Simulation summary

According to GGA-PBEsol, alpha-Mg3Bi2 (P-3m1) has a lowest optical phonon frequency at Γ (imaginary shown as negative) of 54.37 cm⁻¹, an orientation-averaged linear thermal expansion coefficient αL(300 K) of 18.45 ×10⁻⁶ K⁻¹, a basal-plane linear expansion coefficient α⊥ at 300 K of 17.75 ×10⁻⁶ K⁻¹, a CTE ∥ c at 300 K of 19.85 ×10⁻⁶ K⁻¹, an average Grüneisen parameter at 300 K of 1.542 and a constant-pressure heat capacity (Cp) at 300 K of 122.70 J/(mol K).
In the lab, NbFeSb (F-43m) at ambient pressure shows a linear thermal expansion coefficient of 9 10⁻⁶/K (polycrystal, 99% dense, 300 to 1073 K, push-rod dilatometer). According to GGA-PBEsol, NbFeSb (F-43m) (at 12 GPa) has a lowest optical phonon frequency at Γ (imaginary shown as negative) of 235.3 cm⁻¹, an orientation-averaged linear thermal expansion coefficient αL(300 K) of 4.903 ×10⁻⁶ K⁻¹, an average Grüneisen parameter at 300 K of 1.501, a constant-pressure heat capacity (Cp) at 300 K of 67.68 J/(mol K) and an entropy (298.15 K) of 77.46 J/(mol K).
Experimentally, ZrNiSn (F-43m) has a linear thermal expansion coefficient of 11 10⁻⁶/K (323 to 673 K, high-temperature X-ray diffraction). According to PET-OMAD-S (machine-learned potential), half-Heusler ZrNiSn (F-43m) has a lowest optical phonon frequency at Γ (imaginary shown as negative) of 196.9 cm⁻¹, an orientation-averaged linear thermal expansion coefficient αL(300 K) of 9.176 ×10⁻⁶ K⁻¹, an average Grüneisen parameter at 300 K of 1.650, a constant-pressure heat capacity (Cp) at 300 K of 71.31 J/(mol K) and an entropy (298.15 K) of 95.13 J/(mol K).
According to PET-OMAD-S (machine-learned potential), Cd3HgS4 (P-4m2) has a lowest optical phonon frequency at Γ (imaginary shown as negative) of 29.73 cm⁻¹, an orientation-averaged linear thermal expansion coefficient αL(300 K) of 3.370 ×10⁻⁶ K⁻¹, an average Grüneisen parameter at 300 K of 0.389, a constant-pressure heat capacity (Cp) at 300 K of 186.32 J/(mol K) and an entropy (298.15 K) of 307.36 J/(mol K).
According to GGA-PBEsol, GeSi7 (P3m1) has a lowest optical phonon frequency at Γ (imaginary shown as negative) of 71.97 cm⁻¹, an orientation-averaged linear thermal expansion coefficient αL(300 K) of 2.422 ×10⁻⁶ K⁻¹, a basal-plane linear expansion coefficient α⊥ at 300 K of 2.261 ×10⁻⁶ K⁻¹, a CTE ∥ c at 300 K of 2.743 ×10⁻⁶ K⁻¹, an average Grüneisen parameter at 300 K of 0.395 and a constant-pressure heat capacity (Cp) at 300 K of 163.28 J/(mol K).
According to GGA-PBEsol, CdMgSSe (P3m1) has a lowest optical phonon frequency at Γ (imaginary shown as negative) of 47.74 cm⁻¹, an orientation-averaged linear thermal expansion coefficient αL(300 K) of 3.660 ×10⁻⁶ K⁻¹, a basal-plane linear expansion coefficient α⊥ at 300 K of 5.069 ×10⁻⁶ K⁻¹, an average Grüneisen parameter at 300 K of 0.398, a constant-pressure heat capacity (Cp) at 300 K of 92.32 J/(mol K) and an entropy (298.15 K) of 139.52 J/(mol K).
At the GGA-PBEsol level, defect chalcopyrite CdGa2Te4 (I-4) shows a lowest optical phonon frequency at Γ (imaginary shown as negative) of 49.45 cm⁻¹, an orientation-averaged linear thermal expansion coefficient αL(300 K) of 8.590 ×10⁻⁶ K⁻¹, an average Grüneisen parameter at 300 K of 0.614, a constant-pressure heat capacity (Cp) at 300 K of 169.68 J/(mol K) and an entropy (298.15 K) of 308.00 J/(mol K).
At the GGA-PBEsol level, BaAlGeH (P3m1) shows a lowest optical phonon frequency at Γ (imaginary shown as negative) of 106.6 cm⁻¹, an orientation-averaged linear thermal expansion coefficient αL(300 K) of 12.54 ×10⁻⁶ K⁻¹, a basal-plane linear expansion coefficient α⊥ at 300 K of 8.613 ×10⁻⁶ K⁻¹, a CTE ∥ c at 300 K of 20.38 ×10⁻⁶ K⁻¹, an average Grüneisen parameter at 300 K of 1.181 and a constant-pressure heat capacity (Cp) at 300 K of 76.56 J/(mol K).
According to GGA-PBEsol, Li3Al2 (R-3m) has a lowest optical phonon frequency at Γ (imaginary shown as negative) of 210.1 cm⁻¹, an orientation-averaged linear thermal expansion coefficient αL(300 K) of 23.80 ×10⁻⁶ K⁻¹, a basal-plane linear expansion coefficient α⊥ at 300 K of 20.84 ×10⁻⁶ K⁻¹, a CTE ∥ c at 300 K of 29.71 ×10⁻⁶ K⁻¹, an average Grüneisen parameter at 300 K of 1.248 and a constant-pressure heat capacity (Cp) at 300 K of 110.70 J/(mol K).
According to PET-OMAD-S (machine-learned potential), RuIr (P4/mmm) has a lowest optical phonon frequency at Γ (imaginary shown as negative) of 163.4 cm⁻¹, an orientation-averaged linear thermal expansion coefficient αL(300 K) of 6.508 ×10⁻⁶ K⁻¹, a basal-plane linear expansion coefficient α⊥ at 300 K of 6.360 ×10⁻⁶ K⁻¹, a CTE ∥ c at 300 K of 6.804 ×10⁻⁶ K⁻¹, an average Grüneisen parameter at 300 K of 2.352 and a constant-pressure heat capacity (Cp) at 300 K of 47.84 J/(mol K).
According to PET-OMAD-S (machine-learned potential), half-Heusler LuNiSb (F-43m) has a lowest optical phonon frequency at Γ (imaginary shown as negative) of 155.9 cm⁻¹, an orientation-averaged linear thermal expansion coefficient αL(300 K) of 11.23 ×10⁻⁶ K⁻¹, an average Grüneisen parameter at 300 K of 1.739, a constant-pressure heat capacity (Cp) at 300 K of 73.17 J/(mol K) and an entropy (298.15 K) of 112.32 J/(mol K).
Experimentally, LiNbO3 (R3c) has a linear thermal expansion coefficient of 11.1 10⁻⁶/K (polycrystal, 293 K), a linear thermal expansion coefficient of 15.4 10⁻⁶/K (in the basal plane, linear coefficient of a quadratic expansion fit), a linear thermal expansion coefficient of 4 10⁻⁶/K (along c, 300 K) and a heat capacity of 95.7 J/(mol K) (300 K). At the GGA-PBEsol level, LiNbO3 (P63) shows a lowest optical phonon frequency at Γ (imaginary shown as negative) of 182.2 cm⁻¹, an orientation-averaged linear thermal expansion coefficient αL(300 K) of 8.287 ×10⁻⁶ K⁻¹, a basal-plane linear expansion coefficient α⊥ at 300 K of 9.241 ×10⁻⁶ K⁻¹, a CTE ∥ c at 300 K of 6.380 ×10⁻⁶ K⁻¹, an average Grüneisen parameter at 300 K of 1.123 and a constant-pressure heat capacity (Cp) at 300 K of 94.00 J/(mol K).
Measurements on BeSO4 (I-4) find a heat capacity of 85.8 J/(mol K) (α, tetragonal). At the GGA-PBEsol level, BeSO4 (I-4) shows a lowest optical phonon frequency at Γ (imaginary shown as negative) of 170.2 cm⁻¹, an orientation-averaged linear thermal expansion coefficient αL(300 K) of 14.48 ×10⁻⁶ K⁻¹, a basal-plane linear expansion coefficient α⊥ at 300 K of 24.11 ×10⁻⁶ K⁻¹, a CTE ∥ c at 300 K of -4.777 ×10⁻⁶ K⁻¹, an average Grüneisen parameter at 300 K of 0.634 and a constant-pressure heat capacity (Cp) at 300 K of 86.52 J/(mol K).
According to PET-OMAD-S (machine-learned potential), delafossite CuGaO2 (R-3m) has a lowest optical phonon frequency at Γ (imaginary shown as negative) of 121.2 cm⁻¹, an orientation-averaged linear thermal expansion coefficient αL(300 K) of 7.290 ×10⁻⁶ K⁻¹, a basal-plane linear expansion coefficient α⊥ at 300 K of 10.87 ×10⁻⁶ K⁻¹, a CTE ∥ c at 300 K of 0.128 ×10⁻⁶ K⁻¹, an average Grüneisen parameter at 300 K of 1.131 and a constant-pressure heat capacity (Cp) at 300 K of 78.56 J/(mol K).
Experiment gives Ni3S2 (R32) a heat capacity of 117.7 J/(mol K) (single crystal, 298 K) and a standard entropy of 133.9 J/(mol K) (298 K). According to PET-OMAD-S (machine-learned potential), rhombohedral Ni3S2 has a lowest optical phonon frequency at Γ (imaginary shown as negative) of 176.7 cm⁻¹, an orientation-averaged linear thermal expansion coefficient αL(300 K) of 10.10 ×10⁻⁶ K⁻¹, an average Grüneisen parameter at 300 K of 1.506, a constant-pressure heat capacity (Cp) at 300 K of 111.60 J/(mol K) and an entropy (298.15 K) of 120.90 J/(mol K).
At the GGA-PBEsol level, ZrOs2 (P63/mmc) shows a lowest optical phonon frequency at Γ (imaginary shown as negative) of 60.25 cm⁻¹, an orientation-averaged linear thermal expansion coefficient αL(300 K) of 6.279 ×10⁻⁶ K⁻¹, an average Grüneisen parameter at 300 K of 2.201, a constant-pressure heat capacity (Cp) at 300 K of 74.61 J/(mol K) and an entropy (298.15 K) of 113.16 J/(mol K).
In experiments on TaC (B1, Fm-3m), the heat capacity is 36.8 J/(mol K) (298 K). In experiments on TaC (Fm-3m), the linear thermal expansion coefficient is 6.46 10⁻⁶/K, the linear thermal expansion coefficient is 6.7 10⁻⁶/K (polycrystal, 298 to 1273 K) and the linear thermal expansion coefficient is 6.3 10⁻⁶/K (mean). At the PET-OMAD-S (machine-learned potential) level, WC-type TaC shows a lowest optical phonon frequency at Γ (imaginary shown as negative) of 445.1 cm⁻¹, an orientation-averaged linear thermal expansion coefficient αL(300 K) of 6.613 ×10⁻⁶ K⁻¹, a basal-plane linear expansion coefficient α⊥ at 300 K of 5.674 ×10⁻⁶ K⁻¹, a CTE ∥ c at 300 K of 8.491 ×10⁻⁶ K⁻¹, an average Grüneisen parameter at 300 K of 1.826 and a constant-pressure heat capacity (Cp) at 300 K of 39.94 J/(mol K).
Experiment gives SrF2 (Fm-3m) a linear thermal expansion coefficient of 18.4 10⁻⁶/K (fluorite, 300 K), a Grüneisen parameter of 1.62 (fluorite, thermal expansion data), a heat capacity of 69.9 J/(mol K) (295 K) and a standard entropy of 82.13 J/(mol K) (298 K). At the GGA-PBEsol level, cubic SrF2 (Fm-3m) shows a lowest optical phonon frequency at Γ (imaginary shown as negative) of 216.5 cm⁻¹, an orientation-averaged linear thermal expansion coefficient αL(300 K) of 17.90 ×10⁻⁶ K⁻¹, an average Grüneisen parameter at 300 K of 1.684, a constant-pressure heat capacity (Cp) at 300 K of 69.81 J/(mol K) and an entropy (298.15 K) of 82.08 J/(mol K).
In the lab, ZrAl3 (tetragonal, I4/mmm) shows a linear thermal expansion coefficient of 12.1 10⁻⁶/K. According to GGA-PBE, L12 ZrAl3 has a lowest optical phonon frequency at Γ (imaginary shown as negative) of 206.0 cm⁻¹, an orientation-averaged linear thermal expansion coefficient αL(300 K) of 12.03 ×10⁻⁶ K⁻¹, an average Grüneisen parameter at 300 K of 1.700, a constant-pressure heat capacity (Cp) at 300 K of 92.92 J/(mol K) and an entropy (298.15 K) of 103.20 J/(mol K).
At the GGA-PBEsol level, SrZn2As2 (P-3m1) shows a lowest optical phonon frequency at Γ (imaginary shown as negative) of 58.57 cm⁻¹, an orientation-averaged linear thermal expansion coefficient αL(300 K) of 14.06 ×10⁻⁶ K⁻¹, a basal-plane linear expansion coefficient α⊥ at 300 K of 12.37 ×10⁻⁶ K⁻¹, a CTE ∥ c at 300 K of 17.45 ×10⁻⁶ K⁻¹, an average Grüneisen parameter at 300 K of 1.418 and a constant-pressure heat capacity (Cp) at 300 K of 121.90 J/(mol K).
Experiment gives CdTe (F-43m) a linear thermal expansion coefficient of 5 10⁻⁶/K (298 K, approximate value), a linear thermal expansion coefficient of 4.9 10⁻⁶/K (300 K) and a Grüneisen parameter of -0.85 (limit T to 0 K, from thermal data). Experiment gives CdTe (cubic, F-43m) a heat capacity of 49.2 J/(mol K) (300 K). Experiment gives CdTe (zincblende, F-43m) a linear thermal expansion coefficient of 4.9 10⁻⁶/K (average). According to GGA-PBEsol, wurtzite CdTe (P63mc) has a lowest optical phonon frequency at Γ (imaginary shown as negative) of 27.06 cm⁻¹, an orientation-averaged linear thermal expansion coefficient αL(300 K) of 4.696 ×10⁻⁶ K⁻¹, a basal-plane linear expansion coefficient α⊥ at 300 K of 4.664 ×10⁻⁶ K⁻¹, a CTE ∥ c at 300 K of 4.762 ×10⁻⁶ K⁻¹, an average Grüneisen parameter at 300 K of 0.496 and a constant-pressure heat capacity (Cp) at 300 K of 48.80 J/(mol K).
At the GGA-PBEsol level, CsLuS2 (R-3m) shows a lowest optical phonon frequency at Γ (imaginary shown as negative) of 57.08 cm⁻¹, an orientation-averaged linear thermal expansion coefficient αL(300 K) of 14.15 ×10⁻⁶ K⁻¹, a basal-plane linear expansion coefficient α⊥ at 300 K of 13.46 ×10⁻⁶ K⁻¹, a CTE ∥ c at 300 K of 15.53 ×10⁻⁶ K⁻¹, an average Grüneisen parameter at 300 K of 1.379 and a constant-pressure heat capacity (Cp) at 300 K of 96.08 J/(mol K).
According to PET-OMAD-S (machine-learned potential), Al3PSb2 (I-4m2) has a lowest optical phonon frequency at Γ (imaginary shown as negative) of 60.60 cm⁻¹, an orientation-averaged linear thermal expansion coefficient αL(300 K) of 4.151 ×10⁻⁶ K⁻¹, an average Grüneisen parameter at 300 K of 0.523, a constant-pressure heat capacity (Cp) at 300 K of 133.68 J/(mol K) and an entropy (298.15 K) of 177.72 J/(mol K).
At the GGA-PBEsol level, CaCu5 (P6/mmm) shows a lowest optical phonon frequency at Γ (imaginary shown as negative) of 104.3 cm⁻¹, an orientation-averaged linear thermal expansion coefficient αL(300 K) of 14.45 ×10⁻⁶ K⁻¹, an average Grüneisen parameter at 300 K of 1.660, a constant-pressure heat capacity (Cp) at 300 K of 146.46 J/(mol K) and an entropy (298.15 K) of 203.64 J/(mol K).
At the GGA-PBEsol level, alpha-Li3Sb shows a lowest optical phonon frequency at Γ (imaginary shown as negative) of 54.12 cm⁻¹, an orientation-averaged linear thermal expansion coefficient αL(300 K) of 17.90 ×10⁻⁶ K⁻¹, a basal-plane linear expansion coefficient α⊥ at 300 K of 20.96 ×10⁻⁶ K⁻¹, a CTE ∥ c at 300 K of 11.77 ×10⁻⁶ K⁻¹, an average Grüneisen parameter at 300 K of 0.844 and a constant-pressure heat capacity (Cp) at 300 K of 89.04 J/(mol K).
At the PET-OMAD-S (machine-learned potential) level, InAl2P2Sb (I-4m2) shows a lowest optical phonon frequency at Γ (imaginary shown as negative) of 68.29 cm⁻¹, an orientation-averaged linear thermal expansion coefficient αL(300 K) of 4.850 ×10⁻⁶ K⁻¹, an average Grüneisen parameter at 300 K of 0.634, a constant-pressure heat capacity (Cp) at 300 K of 133.26 J/(mol K) and an entropy (298.15 K) of 175.50 J/(mol K).
In the lab, Al4C3 (R-3m) at ambient pressure shows a heat capacity of 117 J/(mol K) (298 K). According to PET-OMAD-S (machine-learned potential), rhombohedral Al4C3 (R-3m) (at 20 GPa) has a lowest optical phonon frequency at Γ (imaginary shown as negative) of 154.6 cm⁻¹, an orientation-averaged linear thermal expansion coefficient αL(300 K) of 3.224 ×10⁻⁶ K⁻¹, a basal-plane linear expansion coefficient α⊥ at 300 K of 3.031 ×10⁻⁶ K⁻¹, a CTE ∥ c at 300 K of 3.610 ×10⁻⁶ K⁻¹, an average Grüneisen parameter at 300 K of 0.925 and a constant-pressure heat capacity (Cp) at 300 K of 108.01 J/(mol K).
At the GGA-PBEsol level, Heusler ScPd2Sn (Fm-3m) shows a lowest optical phonon frequency at Γ (imaginary shown as negative) of 79.38 cm⁻¹, an orientation-averaged linear thermal expansion coefficient αL(300 K) of 15.09 ×10⁻⁶ K⁻¹, an average Grüneisen parameter at 300 K of 2.727, a constant-pressure heat capacity (Cp) at 300 K of 101.08 J/(mol K) and an entropy (298.15 K) of 167.04 J/(mol K).
According to GGA-PBEsol, SrAu2Si2 (I4/mmm) has a lowest optical phonon frequency at Γ (imaginary shown as negative) of 59.32 cm⁻¹, an orientation-averaged linear thermal expansion coefficient αL(300 K) of 15.34 ×10⁻⁶ K⁻¹, an average Grüneisen parameter at 300 K of 2.226, a constant-pressure heat capacity (Cp) at 300 K of 121.70 J/(mol K) and an entropy (298.15 K) of 191.35 J/(mol K).
At the PET-OMAD-S (machine-learned potential) level, ilmenite NaSbO3 shows a lowest optical phonon frequency at Γ (imaginary shown as negative) of 145.7 cm⁻¹, an orientation-averaged linear thermal expansion coefficient αL(300 K) of 15.12 ×10⁻⁶ K⁻¹, an average Grüneisen parameter at 300 K of 1.215, a constant-pressure heat capacity (Cp) at 300 K of 98.55 J/(mol K) and an entropy (298.15 K) of 100.70 J/(mol K).
At the GGA-PBEsol level, NaYS2 (R-3m) (at 0.5 GPa) shows a lowest optical phonon frequency at Γ (imaginary shown as negative) of 132.0 cm⁻¹, an orientation-averaged linear thermal expansion coefficient αL(300 K) of 16.06 ×10⁻⁶ K⁻¹, a basal-plane linear expansion coefficient α⊥ at 300 K of 11.77 ×10⁻⁶ K⁻¹, a CTE ∥ c at 300 K of 24.65 ×10⁻⁶ K⁻¹, an average Grüneisen parameter at 300 K of 1.364 and a constant-pressure heat capacity (Cp) at 300 K of 94.40 J/(mol K).
According to PET-OMAD-S (machine-learned potential), antifluorite Na2Se (Fm-3m) has a lowest optical phonon frequency at Γ (imaginary shown as negative) of 154.6 cm⁻¹, an orientation-averaged linear thermal expansion coefficient αL(300 K) of 31.48 ×10⁻⁶ K⁻¹, an average Grüneisen parameter at 300 K of 1.461, a constant-pressure heat capacity (Cp) at 300 K of 75.00 J/(mol K) and an entropy (298.15 K) of 113.52 J/(mol K).